CaLaZnNbN4 (space group I-4)
functional: HSE06
calculated minimum direct band gap: 3.39 eV
calculated E_g (with SOC): 3.18 eV

CaP6N12H4 (space group Cmce)
functional: r²SCAN
maximum phonon frequency: 3433 cm^-1
highest zone-centre LO frequency: 3418 cm^-1
centroid of the phonon DOS: 796 cm^-1
T_D derived from the average phonon frequency: 1527 K
widest gap in the phonon density of states: 2017 cm^-1
zero-point energy correction: 148.0 meV per atom

Sr3GeSe4 (space group Pmm2)
functional: r2SCAN+rVV10
main component V_zz of the EFG tensor at Ge: 4.91 ×10²¹ V/m²
asymmetry parameter η of the Ge EFG tensor: 0.00
size of the Ge NMR quadrupolar coupling C_Q: 23.2 MHz
highest ν_NQR(Ge): 3.87 MHz

Ba2SrAs4 (space group Fdd2), S on As's site, site 16b at 0.09 0.33 1.0, in the growth that favours it most
functional: r2SCAN+rVV10 with HSE06 band edges
formation energy at the VBM for charge state +1: 0.72 eV
formation energy at the VBM for charge state -1: 1.92 eV

NaLiTiF6 (sodium lithium titanium fluoride) (space group P312)
functional: PET-MAD-S 1.6 (machine-learned potential)
Θ_D (elastic): 461.7 K

BeS(100) [F-43m]/BiF3(010) [Pnma] heterointerface
functional: r2SCAN+rVV10 with HSE06 band edges
VBM of BeS relative to BiF3: 2.69 eV

ErBiW2O9 (erbium bismuth tungsten oxide) (space group Pnma)
functional: HSE06
mean atomic volume: 13.6 Å3/atom
measured: volume 13.79 Å³/atom (293 K, diffraction)

CaU2O6 (calcium uranium oxide) (space group Immm)
functional: r2SCAN+U
net magnetization: 0.00 μB/atom

Zn2SSe (space group P-4m2)
functional: Stillinger-Weber (force field)
mean atomic volume: 21.5 Å3/atom

Fr2CuI5 (francium copper iodide) (space group Fmmm)
functional: r2SCAN+rVV10
formation energy: -0.90 eV per atom

Cs3AlF6 (cesium aluminum fluoride) (space group Fm-3m)
functional: r²SCAN
mean atomic volume: 19.8 Å3/atom
measured: volume 20.26 Å³/atom (diffraction)

HfSiO4(100) [I4_1/amd]/Si(111) [Fd-3m] heterointerface
functional: r2SCAN+rVV10 with HSE06 band edges
VBM of HfSiO4 relative to Si: -5.05 eV
CBM of HfSiO4 relative to Si: 1.13 eV

monolayer PtTe2 stacked on monolayer GaGeTe
functional: HSE06 with r2SCAN's spin-orbit shift
calculated band gap E_g of GaGeTe: 1.58 eV
calculated band gap E_g of PtTe2: 0.646 eV

LiCdSb (lithium cadmium antimonide) (space group F-43m), at T = 300 K
functional: r2SCAN+rVV10
percentage ratio of third-order to harmonic forces under classical thermal sampling: 27
percent 4-phonon contribution to τ⁻¹ of heat-carrying phonons: 17
tunnelling contribution as a percentage of thermal conductivity: 2

ThPd intermetallic (space group Pnma)
functional: r²SCAN
unscreened free-electron (Drude) plasma energy: 3.57 eV
smallest eigenvalue of the unscreened plasma frequency tensor: 3.24 eV
lowest plasmon energy: 12.50 eV
localised surface plasmon Q factor (−ε_1/ε_2) for 633 nm light: 0.46
absorptance averaged over the solar spectrum in the opaque limit: 38 %
fraction of daylight transmitted by a 10-nm-thick film: 28 %

Ba3Pd2Au3 (space group Cmcm)
functional: PBEsol
mean atomic volume: 27.7 Å3/atom

BaTe2(112) [I4/mcm] with a La2O2Te(101) [I4/mmm] overlayer
functional: r2SCAN+rVV10
ideal work of separation: 0.81 J m⁻²
shortest film–substrate distance: 2.69 Å
interface dipole potential step ΔV: -1.82 eV

InTe (indium telluride) (space group R-3m), As_Te, in the growth regime where the defect forms most readily
functional: r2SCAN+rVV10 with HSE06 band edges
defect formation energy at mid-gap: 0.41 eV

BiGeTe3 (space group R-3)
functional: r2SCAN+rVV10
exfoliation energy: 17.2 meV/Å^2

glassy Si0.38B0.37H0.25 (density 2.259 g/cm³)
functional: r2SCAN+rVV10
remark: a learned potential made the glass
harmonic vibrational heat capacity per unit mass at 500 K: 1.22 kJ/(kg K)
harmonic vibrational heat capacity per unit mass at 600 K: 1.31 kJ/(kg K)

Ni2SbO3 (space group P-1)
functional: HSE06
largest sphere-integrated Ni moment magnitude: 1.65 μ_B
largest sphere-integrated O moment magnitude: 0.12 μ_B

orthorhombic SiAs2, 2D sheet, 2 monolayers
functional: HSE06+D3
mean nearest-neighbour distance: 2.374 Å
thickness excluding van der Waals radii: 13.58 Å
average spacing between adjacent layers: 7.590 Å

ZnAl2O4(110) [Fd-3m]/BP(110) [F-43m] heterointerface
functional: r2SCAN+rVV10 with HSE06 band edges
VBM of ZnAl2O4 relative to BP: -2.90 eV
CBM of ZnAl2O4 relative to BP: 1.18 eV

BaSe2 (barium selenide) (space group C2/c)
functional: PBEsol, with HSE06's band energies
hole density-of-states effective mass (HSE06 bands): 3.77 m_e
p-type weighted mobility μ_p(m_d*/m_0)^(3/2): 30 cm2/V·s

C7H7Cl2NO2S (space group P-1)
functional: r2SCAN+rVV10
elastic constant C24: -0.3 GPa
elastic constant C25: 0.1 GPa
elastic constant C26: -0.1 GPa
elastic constant C34: 6.4 GPa
elastic constant C35: 1.4 GPa
elastic constant C36: -0.4 GPa

Ti5O8 (space group P1)
functional: r2SCAN+U
Ti–O nearest-neighbor distance: 1.80 Å

ilmenite-type CaPbO3 (space group R-3)
functional: PBE0
frequency of the lowest Γ-point optical mode (negative values denote imaginary frequencies): 104.7 cm^-1

Mn3Fe intermetallic (space group Pmmm)
functional: r²SCAN
main component V_zz of the EFG tensor at Fe: -2.84 ×10²¹ V/m²
asymmetry parameter η of the Fe EFG tensor: 0.24

RbCeHgO3 (rubidium cerium mercury oxide) (space group Cm)
functional: r²SCAN
calculated band gap E_g: 0.70 eV

pyrochlore Gd2Zr2O7
functional: HSE06
high-frequency relative permittivity: 4.19
optical refractive index: 2.05
optical anisotropy Δn: 0.000
sub-gap reflectivity R: 0.118
α_el: 18.2 Å³ per formula unit

glassy O71.43Ta28.57, Pd_Ta, mean across sites
functional: HSE06
remark: this method failed its lab check; a learned potential made the glass
(−3/−4) defect level above the top of the valence band: 4.20 eV
(−3/−4) defect level below the bottom of the conduction band: 0.69 eV
(0/−2) defect level above the top of the valence band: 1.91 eV
(0/−2) defect level below the bottom of the conduction band: 2.98 eV
(−1/−3) defect level above the top of the valence band: 2.25 eV
(−1/−3) defect level below the bottom of the conduction band: 2.64 eV

Pd5Zn2P (palladium zinc phosphide) (space group Pbam)
functional: r²SCAN
formation energy: -0.53 eV per atom